First-principles data

Crystal  Symmetry  Case  Method  Remark  Result  observed
tetragonal Cu$_{2}$O$_{11}$Sr$_{4}$Ti$_{2}$  I4/mmm  -  r2SCAN meta-GGA  -  cell volume per atom 12 Å3/atom  -
3C-SiC  F-43m  -  DFT (PBE)  -  bulk modulus B 213 GPa  bulk modulus 224 GPa (β (cubic))
rhombohedral AsIYb$_{2}$  R-3m  -  r2SCAN meta-GGA  -  formation enthalpy -1.6 eV atom⁻¹  -
triclinic (CH$_{5}$N)(S$_{6}$)$_{2}$  P1  -  rev-vdW-DF2  -  net magnetization 0.0 Bohr magnetons per atom  -
Mn4AsP3  Pm  -  r2SCAN meta-GGA  the magnetic order is undecided  highest magnetic moment on any atom 2.99 Bohr magnetons; saturation magnetic polarisation J$_{s}$ 0.00 T; magnitude of the spin polarisation of the Fermi-level density of states 6 %; energy by which FM order is favored over the best competing order -83 meV per magnetic atom  -
OsOF3  P42/mnm  -  r2SCAN+rVV10  -  cell volume per atom 13 Å3/atom  -
orthorhombic Ni$_{8}$O$_{9}$  Immm  -  r2SCAN+U  -  D$_{calc}$ 6.32 g/cm3; energy above the lowest-energy combination of other phases 79 meV per atom; D(E$_{F}$) 0.26 per eV per atom  -
orthorhombic CrSBr (chromium sulfide bromide)  Pmmn  -  r2SCAN+rVV10  -  calculated minimum direct band gap 0.91 eV  optical gap 1.37 eV (20 K, exciton resonance from polarised reflectance)
orthorhombic Sb$_{2}$Se$_{3}$ (antimony selenide)  Pnma  free-standing 2D crystal, 3L  PBE+D3(BJ)  -  energy of cleavage 0.6 J/m2  -
ZnNiO2  R-3m  -  r2SCAN+U  -  highest magnetic moment on any atom 1.68 Bohr magnetons; saturation magnetic polarisation J$_{s}$ 0.00 T; energy by which FM order is favored over the best competing order -6 meV per magnetic atom  -
Pb2CoVO5  Pnma  j: 0.3, double counting: following, kelvin: 600  PBEsol+DMFT at 600 K with J = 0.3 eV  -  magnetic-ion PDOS normalized to the total DOS at the poorer DMFT gap edge (0 when the gap is absent or determined by a wide band) 0.0 %  -
tetragonal Ce$_{2}$O$_{9}$Ta$_{5}$  P4/mmm  -  DFT (PBE)  -  formation enthalpy -2.4 eV atom⁻¹  -
NC–Si–CH$_{2}$–Si–H dimer under −1% strain  -  -  VASP (PBE, half hole)  -  Si(2p) core-electron binding energy shift at the right atom 0.28 eV  -
L12 Pd$_{3}$Ti  -  same cell size and shape as TiZn$_{3}$  PET-OMat-S (machine-learned potential)  -  minimum optical phonon frequency ω$_{min}$ at the Γ point (imaginary modes negative) 127.9 cm⁻¹  -
orthorhombic B$_{3}$O$_{8}$SiY  P2$_{1}$2$_{1}$2$_{1}$  -  r2SCAN meta-GGA  -  formation enthalpy -3.0 eV atom⁻¹  -
rhombohedral CGa$_{6}$SnTa$_{2}$  R-3m  wavelength: 532, thickness: 10  DFT (PBEsol)  -  lowest principal plasma energy 3.55 eV; ω$_{p}$,mid/ω$_{p}$,max (principal values) 1; reflectance R at λ = 532 nm 82 %; −ε$_{1}$/ε$_{2}$ at 532 nm 1.24; L* value 92; a* (CIE 1976 L*a*b*) -1  -
D022 NbAl3  I4/mmm  -  PET-OMAD-S (machine-learned potential)  -  bulk modulus B 115 GPa  -
3R-tantalum diselenide  -  -  optB86b-vdW  -  depth of the highest occupied state below the vacuum level in an isolated layer 5.53 eV; vacuum level difference across the freestanding monolayer 0.00 eV; calculated bandgap difference ΔE$_{g}$ (isolated layer minus bulk crystal) 0.00 eV; net sheet magnetisation of a free-standing layer 0 μB per nm²; energy of exfoliation 26.7 meV/Å^2  -
monoclinic Br$_{6}$Cs$_{3}$Sc  C2/c  -  r2SCAN+rVV10  -  net magnetization 0.0 Bohr magnetons per atom  -
Al4PAs3  R3m  -  LAK  -  calculated E$_{g}$ 2.1 eV  -
trigonal CuPdSn$_{2}$  P-3m1  -  r2SCAN meta-GGA  -  cell volume per atom 19 Å3/atom  -
cubic BIrLa  P2$_{1}$3  -  r2SCAN meta-GGA  -  net magnetization 0.0 Bohr magnetons per atom  -
CsCdSb  P63/mmc  -  r2SCAN+rVV10 with independent particles and HSE06's gap, where absorption reaches 1 per μm  -  E(α = 1 μm⁻¹) 0.76 eV  -
O3-NaO$_{2}$Rh  -  biaxially strained by -4.5% in the (0001) plane, cell otherwise fixed  HSE06@PBE  -  calculated E$_{g}$ 3.3 eV  unstrained NaO2Rh (R-3m): band gap 1.8 eV (298 K, UV-vis diffuse reflectance)
monoclinic As$_{2}$Li$_{2}$O$_{12}$Pd$_{3}$  P2/m  -  r2SCAN meta-GGA  -  calculated E$_{g}$ 1.7 eV  -
LiBaP  P-6m2  -  r2SCAN+rVV10  without LO-TO splitting  top zone-centre optical mode 380 cm⁻¹  -
tetragonal Na$_{2}$S$_{4}$SiZn  I-42m  -  PET-OMAD, Reuss's bound at 300 K (on a structure that the potential relaxed and DFT didn't)  -  Reuss-averaged bulk modulus B$_{R}$ at room temperature (ML potential) 30 GPa  -
Li2W2O7  C2/m  -  DFT (PBE)  -  cell volume per atom 24 Å3/atom  Li2W2O7 (P-1): volume 12.26 Å³/atom (diffraction)
Sb2C6AsF9  Pm  -  r2SCAN+rVV10  -  bulk modulus B 50 GPa  -
cubic copper(I) telluride  -  -  rev-vdW-DF2  -  D$_{calc}$ 7.29 g/cm3; D(E$_{F}$) 0.037 per eV per atom  Cu2Te (phase not stated): density 7.27 g/cm³
CaIBr  Pnma  -  r2SCAN+rVV10  -  D$_{calc}$ 3.64 g/cm3; energy above the lowest-energy combination of other phases 23 meV per atom; atomization energy per atom 3.77 eV atom⁻¹  -
CaCrO3  Pnma  -  r2SCAN+U  -  largest altermagnetic splitting between spin-up and spin-down bands 0.14 eV; mean altermagnetic band splitting 0.012 eV; stabilization energy of the best altermagnetic state over the best non-altermagnetic state 0.0 meV per magnetic atom  -